Simulation summary

compound; space group; functional; remark; B/G ratio; longitudinal sound velocity [km s⁻¹]; transverse acoustic velocity [km s⁻¹]; vm [km s⁻¹]; T_Debye [K]; minimum lattice thermal conductivity κ_min [W/(m K)]; lab value
ZrCo4Ge6; I-42m; DFT-r2SCAN; metallic, and in good metals electrons carry most of the heat; 2.75; 5.35; 2.65; 2.97; 361; 0.99; -
V5S8; P-1; DFT-r2SCAN; -; 1.35; 5.84; 3.57; 3.94; 453; 1.1; -
Sc2PdB6; Pbam; DFT-r2SCAN; metallic, and in good metals electrons carry most of the heat; 1.37; 9.03; 5.49; 6.07; 845; 2.4; -
TiCrMnAl; F-43m; DFT-r2SCAN; metallic, and in good metals electrons carry most of the heat; 1.47; 6.98; 4.17; 4.61; 572; 1.5; -
C5H11MnNO6; Cc; r²SCAN+U+rVV10; -; 2.89; 4.65; 2.26; 2.54; 361; 1.2; -
La2CoCuC; P4/mmm; DFT-r2SCAN; metallic, and in good metals electrons carry most of the heat; 2.20; 4.52; 2.40; 2.69; 292; 0.69; -
BaSrIn2Ge2; P-3m1; DFT-r2SCAN; metallic, and in good metals electrons carry most of the heat; 1.36; 3.84; 2.34; 2.58; 247; 0.49; -
MgMn4Rh5; P4/mmm; DFT-r2SCAN; metallic, and in good metals electrons carry most of the heat; 1.99; 5.58; 3.06; 3.41; 421; 1.1; -
Sc7Te; Cmcm; DFT-r2SCAN; metallic, and in good metals electrons carry most of the heat; 1.62; 5.46; 3.17; 3.52; 361; 0.78; -
Co3NiN; Pm-3m; DFT-r2SCAN; metallic, and in good metals electrons carry most of the heat; 1.99; 6.59; 3.62; 4.03; 554; 1.6; -
PdPt6Al; P4/mmm; DFT-r2SCAN; metallic, and in good metals electrons carry most of the heat; 3.48; 4.35; 1.98; 2.24; 270; 0.76; -
Sr2GdCu2GaO7; Ima2; DFT-r2SCAN; -; 2.00; 5.79; 3.17; 3.54; 447; 1.2; -
Cr2ReO6; P42/mnm; r²SCAN+U; -; 1.97; 7.58; 4.17; 4.65; 637; 1.9; -
Ca2AsPO7; Cm; DFT-r2SCAN; -; 2.16; 6.48; 3.47; 3.87; 482; 1.3; -
CrMnCoGa; F-43m; DFT-r2SCAN; metallic, and in good metals electrons carry most of the heat; 1.69; 5.41; 3.11; 3.45; 439; 1.2; -
ScMo2; P63/mmc; DFT-r2SCAN; metallic, and in good metals electrons carry most of the heat; 3.53; 5.61; 2.54; 2.87; 325; 0.86; -
Mn3Al5; Cmmm; DFT-r2SCAN; metallic, and in good metals electrons carry most of the heat; 1.15; 6.97; 4.42; 4.87; 599; 1.5; -
BaAl2Sb2O7; R32; DFT-r2SCAN; -; 2.48; 4.62; 2.37; 2.65; 306; 0.78; -
Ba3BiHf2O9; P-3m1; DFT-r2SCAN; -; 1.68; 5.73; 3.30; 3.67; 440; 1.1; -
C8H12ClN3O; P-1; r²SCAN+rVV10; -; 2.74; 4.10; 2.03; 2.28; 325; 1.0; -
HfRhIrCu; Pmmm; DFT-r2SCAN; metallic, and in good metals electrons carry most of the heat; 2.34; 4.84; 2.52; 2.82; 343; 0.92; -
LiAc4CuO8; Cmmm; DFT-r2SCAN; -; 2.29; 4.67; 2.45; 2.74; 325; 0.84; -
KMgBi; P4/nmm; r²SCAN+rVV10; -; 1.61; 3.09; 1.80; 2.00; 185; 0.36; Debye temperature = 212 K (single crystal, calorimetric, T^3 term of heat capacity)
BaZr4(AsO4)6; R-3; DFT-r2SCAN; -; 1.30; 4.97; 3.06; 3.38; 397; 0.96; -